In the laboratory, Ca7NbSi4O17F (Pc, 60 atoms per cell, diffraction) shows a unit cell volume of 784.2 Å³.
According to lab measurements, TbPdAl (Pnma, 12 atoms per cell, 295 K, XRD) has a unit cell volume of 237 Å³.
In the laboratory, GdMnSi (PbFCl type, P4/nmm, 6 atoms per cell) shows a unit cell volume of 115.4 Å³.
According to lab measurements, MgEr2Se4 (Fd-3m, Z = 8, powder XRD) has a unit cell volume of 1525 Å³.
According to lab measurements, Fe2As2H4O9 (P21/c, Z = 4, 120 K, diffraction) has a unit cell volume of 721.5 Å³.
In the laboratory, Sr2IrO4 (tetragonal, I41/acd, 56 atoms per cell, powder, XRD Rietveld refinement) shows a unit cell volume of 779.7 Å³.
According to lab measurements, CeRhIn5 (P4/mmm, Z = 1, single crystal, single-crystal X-ray diffraction) has a unit cell volume of 163.3 Å³.
In the laboratory, BaO (rocksalt, Fm-3m, Z = 4) shows a unit cell volume of 166 Å³.
According to lab measurements, Cs2TeCl6 (cubic, Fm-3m, 36 atoms per cell, X-ray diffraction) has a unit cell volume of 1140 Å³.
In the laboratory, CrS (NiAs type, P63/mmc, Z = 2) shows a unit cell volume of 59.61 Å³.
According to lab measurements, NdRu4B4 (I41/acd, 72 atoms per cell, X-ray diffraction) has a unit cell volume of 849.9 Å³.
According to lab measurements, Cs2TiGe3O9 (P63/m, Z = 2, diffraction) has a unit cell volume of 463.9 Å³.
In the laboratory, CeTl (CsCl type, Pm-3m, 2 atoms per cell) shows a unit cell volume of 58.86 Å³.
In the laboratory, La9Ti7O27 (R-3c, hexagonal axes, 258 atoms per cell, 293 K, diffraction) shows a unit cell volume of 3175 Å³.
In the laboratory, H12RuSN4Cl2O2 (Pnma, Z = 4, 100 K, diffraction) shows a unit cell volume of 942.3 Å³.
According to lab measurements, CsPO2F2 (Pnma, Z = 4, X-ray diffraction) has a unit cell volume of 462.1 Å³.